## AgCuTi in #156
DFT-PBEsol results
volume: 14.9 Å³/atom

## NaYS₂ in #166
DFT (r2SCAN) results
density: 3.23 g/cm³
energy above competing phases: -163 meV/atom
cohesive energy: 4.92 eV/atom

## rutile SnO2 in P42/mnm
DFT-PBEsol results
elastic constant C33: 406.0 GPa
elastic constant C44: 89.66 GPa
Poisson's ratio (Hill average): 0.301
measured: C33 = 449.6 GPa (single crystal), C44 = 103.1 GPa (cassiterite (rutile structure), 298 K), Poisson's ratio = 0.291 (polycrystal, 293 K)

## CdAs₂ in #98
PET-OMat-S (machine-learned potential) results
volume: 26.6 Å³/atom

## InBN₂ in #115
DFT-PBEsol results
remark: doubtful: the cell and its end members may not have kept one structure
energy of mixing from BN and InN in the F-43m structure: 592.0 meV/atom

## GaP
PET-OMAD-S+D3(BJ) (machine-learned potential) results
volume: 19.5 Å³/atom
measured: volume = 20.24 Å³/atom (diffraction)

## BaNi(CO3)2 in R-3
DFT (r2SCAN) results
density: 4.29 g/cm³
cohesive energy: 5.79 eV/atom

## calcite LuBO₃
r2SCAN+rVV10 results
net moment: 0.00 μB/atom

## antiperovskite Ca₃NSb, on the lattice of Ca3NBi
DFT (LDA) results
hole mass (harmonic mean over directions): 0.146 m_e

## rhombohedral perovskite BaCeO₃
DD-r2SCANH with spin-orbit coupling results
excess of the least direct gap over the band gap by DD-r2SCANH: 0.00 eV

## Mn₃CoN in #115
DFT-PBE results
net moment: 0.00 μB/atom

## Na2LiAlF6 in I41/acd
r2SCAN, on the structure from r2SCAN+rVV10 results
electronic permittivity in r2SCAN: 1.82

## Ti₂Ru₄SiB in #123
DFT (r2SCAN) results
density: 8.82 g/cm³
energy above competing phases: 204 meV/atom
cohesive energy: 6.27 eV/atom
states at Fermi level: 0.51 per eV per atom

## Rb2LuBr4Cl in Cmcm
DFT-PBE results
calculated least direct gap: 4.22 eV

## ScPd₂Ge in #62
DFT (r2SCAN) results
net moment: 0.00 μB/atom

## Gd₂Fe₂SiC in #71
DFT (r2SCAN) results
largest atomic moment: 7.05 μB
magnetisation: 0.00 T
size of the spin polarisation at Fermi level: 0.0 %

## Cs₂SbAs₂ in #69
DFT (r2SCAN) results
volume: 43.6 Å³/atom

## SrRe2N4 in Cmm2
DFT (r2SCAN) results
net moment: 0.00 μB/atom

## ThTe in #187
PBEsol with the coupling to phonons results
Sommerfeld coefficient γ: 3.62 mJ/(mol K²)

## AgNbMoO₆ in #113
BEEF-vdW results
density: 5.41 g/cm³

## rutile MgF2 in P42/mnm, at 4 GPa
DFT-PBE results
hole mass (harmonic mean over directions): 3.073 m_e

## SrNiPt4Sb3 in Cmcm
DFT (r2SCAN) results
density: 11.45 g/cm³
energy above competing phases: 76 meV/atom
cohesive energy: 4.62 eV/atom
states at Fermi level: 0.32 per eV per atom

## AgScS2 in R-3m
DFT (r2SCAN) results
volume: 19.4 Å³/atom

## PbAu₂O₂ in #15
DFT (r2SCAN) results
bulk modulus: 56 GPa